Simulation summary

MnFe3Co2Ni2 (Amm2, #38) by DFT (r2SCAN) → N(E) within ~0.2 eV of EF 0.810 states/eV per atom, near-EF spin polarization -63.20 %, maximum site-projected spin moment 3.237 μ_B
D022 TaNi3 (I4/mmm), +2.4% biaxial strain in the (100) plane, other dimensions held by DFT-PBEsol → min. optical phonon freq. at Γ (imag. as negative) 149.2 cm^-1
ZrTi2Pd4Sb4 (I-42m, #121) by DFT (r2SCAN) → energy above hull (E_hull) 9 meV/atom, energy of cohesion 4.49 eV per atom, calculated density 7.63 g/cm^3, formation energy with SOC -0.702 eV per atom
Rb3Ir2H9 (P63/mmc, #194) by DFT (r2SCAN) → B/G 2.10, longitudinal acoustic velocity 2.58 km/s, shear-wave speed cs 1.39 km/s, average sound velocity 1.55 km/s, Debye temperature 182 K, κ_min 0.46 W/(m·K)
BeCdGeS3O (P1, #1) by DFT (r2SCAN) → εs 9.4
ZrTaRu2 (P4/mmm) by DFT (r2SCAN) → Zr-site Vzz 2.04 ×10²¹ V/m², η of the EFG at Zr 0.00, absolute value of eQV_zz/h at the zirconium nucleus 8.67 MHz, maximum zirconium nuclear quadrupole resonance (NQR) frequency 2.60 MHz, Ta-site Vzz -1.69 ×10²¹ V/m², η of the EFG at Ta 0.00
Cu (111) on top of HfSiO4 (101) (zircon structure) by r2SCAN+rVV10 (remark: this method failed a lab check: a work of adhesion's change between two substrates) → ideal work of separation (W_sep) 1.11 J/m2, W_adh (upper limit 2 × metal surface energy) 1.11 J/m2, Young–Dupré contact angle 114 degrees
GaAl2 (Pnma, #62) by DFT (r2SCAN) → unscreened free-carrier plasma energy ħω_p 11.24 eV, lowest of the three principal unscreened plasma energies 11.02 eV, lowest plasmon energy 15.03 eV, localised surface plasmon Q factor (−ε1/ε2) for 633 nm light 2.2, solar absorptance at zero transmittance 8 %, visible light transmittance of a 10 nm film 7 %
Y4PtIn3 (P4/mmm), Au substituting for Pt, 1 in 4 by r2SCAN+SOC (remark: doubtful: it includes the strain energy of another functional's geometry) → substitution energy 0.52 eV
ErP (Fm-3m), +3.6% biaxial strain in the (110) plane by DFT (r2SCAN) (remark: not the ground state) → N(E) within ~0.2 eV of EF 1.975 states/eV per atom, average Fermi velocity 0.501 10⁵ m/s, near-EF spin polarization -95.53 %, maximum site-projected spin moment 2.866 μ_B, avg. in-plane stress (+ = tension) 6.383 GPa [experiment: unstrained ErP (Fm-3m): ordered moment = 5.7 μB (powder, for Er, neutron diffraction)]
ZnPSeS2, atomically thin sheet by HLE16 → VBM depth below vacuum 7.65 eV
Nb6Cr2Sn (Imm2), +3% biaxial strain in the (001) plane by DFT-PBEsol → N(E) within ~0.2 eV of EF 1.090 states/eV per atom, strain energy Es 22.91 meV/atom, avg. in-plane stress (+ = tension) 7.432 GPa